AlB2 (P6/mmm): calculated and measured properties

Heat capacity at 300 K
- measured: 43.64 J/(mol K) (heat capacity, AlB2 type)
- measured: 43.64 J/(mol K) (heat capacity, 298.15 K)
- calculated, PBEsol, quasi-harmonic to first order, at constant pressure: 49.2 J/(K mol AlB2)
- calculated, DFT (r2SCAN): 48.09 J/(K mol AlB2)
- calculated, DFT-PBEsol: 48.66 J/(K mol AlB2)
- calculated, first-order quasi-harmonic phonons in HSE06 (with r2SCAN's k-mesh correction): 48.3 J/(K mol AlB2)
- calculated, PET-OMAD-S (machine-learned potential): 48.9 J/(K mol AlB2)
- calculated, DFT (LDA): 47.91 J/(K mol AlB2)
- calculated, r2SCAN, quasi-harmonic to first order, at constant pressure, with the electrons' part, if any: 48.9 J/(K mol AlB2)

Formation energy
- measured: -16 kcal/mol, or -0.231 eV/atom (formation enthalpy, 298 K)
- calculated, MS-PBEl: -0.049 eV/atom
- calculated, PBEsol+SOC: -0.073 eV/atom
- calculated, the RPA on formation and cohesion (on PBEsol's orbitals): -0.05 eV/atom
- calculated, AM05: -0.072 eV/atom
- calculated, revPBE: -0.04 eV/atom
- calculated, PET-MAD-S 1.6 (machine-learned potential): -0.039 eV/atom
- calculated, DFT-PBE: -0.041 eV/atom
- calculated, optB86b-vdW: -0.061 eV/atom
- calculated, DFT (r2SCAN): -0.045 eV/atom
- calculated, hybrid DFT (HSE06): -0.052 eV/atom
- calculated, rSCAN: -0.061 eV/atom
- calculated, DFT (LDA): -0.071 eV/atom
- calculated, the RPA on formation and cohesion (on r2SCAN's orbitals): -0.05 eV/atom
- calculated, DFT-PBEsol: -0.069 eV/atom

Density
- measured: 3.17 g/cm³ (hexagonal, X-ray)
- measured: 3.19 g/cm³ (hexagonal, X-ray)
- measured: 3.172 g/cm³
- calculated, DFT-PBEsol: 3.177 g/cm³
- calculated, DFT (r2SCAN): 3.182 g/cm³
- calculated, r2SCAN+rVV10: 3.19 g/cm³
- calculated, DFT-PBE: 3.13 g/cm³

Highest zone-center phonon (calculated without LO-TO splitting)
- measured: 980 cm⁻¹ (hexagonal AlB2-type, Raman scattering)
- calculated, hybrid DFT (HSE06): 1014 cm⁻¹
- calculated, DFT-PBEsol: 988.3 cm⁻¹
- calculated, PET-OMAD-S (machine-learned potential): 938 cm⁻¹
- calculated, vdW-DF3-opt2: 969.7 cm⁻¹
- calculated, DFT (r2SCAN): 1003 cm⁻¹
- calculated, SG4: 993.1 cm⁻¹
- calculated, HISS: 1007 cm⁻¹
- calculated, rVV10: 972 cm⁻¹
- calculated, DFT-PBE: 975.9 cm⁻¹
- calculated, vdW-DF3-opt1: 981.4 cm⁻¹
- calculated, DFT (LDA): 1005 cm⁻¹
- calculated, CHGNet 0.3.0 (machine-learned potential): 745.3 cm⁻¹
- calculated, SOGGA: 1001 cm⁻¹
- calculated, WC: 1002 cm⁻¹

Young's modulus
- measured: 500 GPa (platelet)
- calculated, MACE-MPA-0 (machine-learned potential): 193.4 GPa
- calculated, DFT-PBE: 286 GPa
- calculated, PET-OMAD-S (machine-learned potential): 264.6 GPa
- calculated, DFT-PBEsol: 305 GPa
- calculated, r2SCAN+rVV10: 312 GPa
- calculated, DFT (LDA): 319.1 GPa
- calculated, DFT (r2SCAN): 309 GPa

Entropy at 300 K
- measured: 34.73 J/(mol K) (standard entropy, 298.15 K)
- calculated, DFT-PBEsol: 35.94 J/(K mol AlB2)
- calculated, DFT (LDA): 34.92 J/(K mol AlB2)
- calculated, DFT (r2SCAN): 35.22 J/(K mol AlB2)
- calculated, PET-OMAD-S (machine-learned potential): 35.31 J/(K mol AlB2)

Bulk modulus
- measured: 170 GPa
- calculated, DFT (r2SCAN): 194 GPa
- calculated, PET-OMAD-S (machine-learned potential): 185.1 GPa
- calculated, vdW-DF2: 162.4 GPa
- calculated, hybrid DFT (HSE06): 196.5 GPa
- calculated, DFT (LDA): 194.2 GPa
- calculated, r2SCAN+rVV10: 195 GPa
- calculated, vdW-DF3-opt2: 184.3 GPa
- calculated, MACE-MPA-0 (machine-learned potential): 245.7 GPa
- calculated, DFT-PBE: 184 GPa
- calculated, DFT-PBEsol: 191 GPa
- calculated, WC: 192.5 GPa

Lattice constant c
- measured: 3.253 Å (X-ray powder diffraction)
- calculated, DFT (r2SCAN): 3.263 Å
- calculated, DFT-PBEsol: 3.259 Å
- calculated, DFT-PBE: 3.287 Å

Lattice constant a
- measured: 3.005 Å
- calculated, DFT-PBE: 3.009 Å
- calculated, DFT (r2SCAN): 2.994 Å
- calculated, DFT-PBEsol: 3 Å